Simulation summary

r²SCAN predicts that Li4MnNp3Se8 in R-3m, #166 has an absolute value of the spin moment μS at the Mn site (SOC included) of 4.48 μB and an absolute value of the spin moment μS at the Np site (SOC included) of 3.35 μB.
r²SCAN predicts that Zr (zirconium) in Ibam, #72 has a shear elastic modulus of 28.5 GPa, a modulus of elasticity of 77.3 GPa, a Poisson ratio (ν) of 0.36, a ρ_calc of 6.46 g/cm^3, a bulk modulus under hydrostatic loading of 88.5 GPa and a universal anisotropy factor AU of 1.3. As measured, Zr (P63/mmc) has a shear modulus of 37.5 GPa (298 K, ultrasonic sound velocities), a Young's modulus of 96.5 GPa (297 K, crystal bar), a Poisson's ratio of 0.35 (298 K, grade 702, commercial purity) and a density of 6490 kg/m³ (343 K). As measured, Zr (hcp, P63/mmc) has a bulk modulus of 95.3 GPa (298 K, self-consistent average of single-crystal elastic constants).
r²SCAN gives CaCl4Ra in P2/c, #13 a r²SCAN bandgap excluding SOC of 5.93 eV.
r2SCAN+rVV10 predicts that AgCl7Rb2 in C2/m, #12 has a principal EFG component Vzz at the Rb site of 1.82 ×10²¹ V/m², a quadrupole asymmetry parameter for rubidium of 0.89, a magnitude of e²qQ/h at the Rb site of 5.89 MHz, a frequency of the uppermost Rb NQR line of 3.31 MHz, a principal EFG component Vzz at the Ag site of -8.08 ×10²¹ V/m² and a quadrupole asymmetry parameter for silver of 0.02.